First-principles data

Gd2S3-type Y2O3
functional: DFT (PBEsol)
volume per atom: 12.5 A^3/atom
measured: Y2O3 (Ia-3): volume = 14.87 Å³/atom (diffraction)

Y3Os4Si12 [Cmce]
functional: r2SCAN meta-GGA
DOS at the Fermi level (SOC included): 0.20 per eV per atom
atomisation energy per atom including spin-orbit effects: 5.80 eV/atom

Sc3ZnN [Imma]
functional: r2SCAN meta-GGA
average partial charge on scandium by Bader partitioning: 1.49 e
average partial charge on zinc by Bader partitioning: -2.42 e
average partial charge on nitrogen by Bader partitioning: -2.05 e

K4Mo2O6S2·3H2O [C2/c]
functional: r2SCAN meta-GGA
effective mass of electrons: 6.00 m₀

Ca3Mg2Ni13 [R-3m]
functional: r2SCAN+rVV10
magnetization M: 0.26 μ_B/atom

VMo3Se8 [P-6m2], at 300 K
functional: r2SCAN+rVV10
v_median of heat carriers along the axis of smallest κ: 1.6 km/s
median τ_ph (heat carriers, lowest-κ direction): 84 ps

BaP3NO11 [P21/c]
functional: r2SCAN meta-GGA
volume per atom: 16.3 A^3/atom

ZrW2O8 [P-1]
functional: r2SCAN+rVV10
theoretical density: 6.99 g/cm^3
energy relative to competing phases: 96 meV/atom
atomisation energy per atom: 6.78 eV/atom
measured: ZrW2O8 (cubic, ordered, P213): density = 5.0345 g/cm³ (0.3 K)

monoclinic ZrO2 [P21/c], complex formed by a Ga dopant on a Zr site and a Ga dopant on a Zr site (Ga_Zr–Ga_Zr)
functional: HSE06 hybrid DFT
pair binding energy for Fermi energy at mid-gap (energy released on pairing): 0.04 eV
pair binding energy for neutral defects (energy released on pairing): 1.60 eV

Rh3SnB [I4/mcm]
functional: r2SCAN meta-GGA
imaginary dielectric function ε_2 (interband only) at 0.5 eV: 49
imaginary dielectric function ε_2 (interband only) at 0.75 eV: 29
imaginary dielectric function ε_2 (interband only) at 1 eV: 20
imaginary dielectric function ε_2 (interband only) at 1.25 eV: 19
imaginary dielectric function ε_2 (interband only) at 1.5 eV: 31
imaginary dielectric function ε_2 (interband only) at 2 eV: 22

HgCd2Te3 [Cc], (010)-oriented surface, top layer HgCdTe2, then Cd2Te2
functional: r2SCAN+rVV10
surface energy: 0.32 J/m²

CaTiN2 [Pmmn], (100)-oriented surface, top layer CaTiN2, then CaTiN2, from the bulk band edges
functional: r2SCAN meta-GGA
surface electron affinity (EA): 2.64 eV

ScGeTaO6 [P42nm]
functional: HSE06 hybrid DFT
calculated band gap E_g: 4.06 eV

BaSr2NbO5 [Immm]
functional: r2SCAN meta-GGA
volume per atom: 15.9 A^3/atom

TlBr2I [P63/mmc]
functional: HSE06 hybrid DFT
effective mass of electrons: 0.79 m₀

RhCo3Ni2 [Amm2]
functional: PBEsol+DMFT
long-time d-shell moment in the paramagnet (maximum over sites): 1.143 μ_B
largest instantaneous d-electron local moment: 1.724 μ_B
quasiparticle mass enhancement: 2.467

Ir, (110) in-plane biaxial strain of +3%
functional: rMS-RPBEl
volume per atom: 14.6 A^3/atom
measured: unstrained Ir (Fm-3m): volume = 14.15 Å³/atom (diffraction)

rock-salt InN [Fm-3m]
functional: PET-OMAD-S (machine-learned potential)
Voigt–Reuss–Hill shear modulus: 99.70 GPa
isotropic Young's modulus in the Voigt–Reuss–Hill (VRH) scheme: 250.7 GPa
C11: 270.6 GPa
C12: 122.7 GPa
C44: 121.8 GPa
Poisson's ratio (Voigt–Reuss–Hill average): 0.257

LaNi2Pt3 [P6/mmm]
functional: r2SCAN meta-GGA
remark: the magnetic order is undecided
maximum local magnetic moment: 0.39 μ_B
magnetic polarization J: 0.00 T
Fermi-level spin polarization magnitude: 0.00 %
E(lowest non-FM order) − E(FM): -2 meV per magnetic atom

ScTi2Pb [Cmcm]
functional: r2SCAN meta-GGA
G-modulus: 52 GPa
Young modulus: 130 GPa

Cr3Mn [P4/mmm]
functional: r2SCAN meta-GGA
volume-normalised absorption cross-section of a small spherical particle in water over 400–700 nm: 9.3 μm²/μm³
volume-normalised absorption cross-section of a small spherical particle in water over 700–1350 nm: 5.0 μm²/μm³

Sn(AsO4)(OH) [P-1]
functional: r2SCAN shifted to the HSE06 gap
static index of refraction (electronic only): 1.72
electronic contribution to the dielectric constant: 2.97
refractive index at 589 nm: 1.75
birefringence in the long-wavelength limit: 0.031
589 nm birefringence: 0.032
Abbe's number: 46

PdCrF6 [R-3]
functional: r2SCAN+U
∂E_g/∂p: -1.4 meV/GPa
calculated bandgap volume deformation potential α_V: 0.07 eV
calculated hydrostatic deformation potential of the lowest direct gap (dE/d ln V): -0.08 eV
d ln M/d ln V: 0.02
K: 48.0 GPa

Cu2NiSi [I-4m2]
functional: r2SCAN meta-GGA
ρ × λ (worst axis): 7.37 ×10⁻¹⁶ Ω m²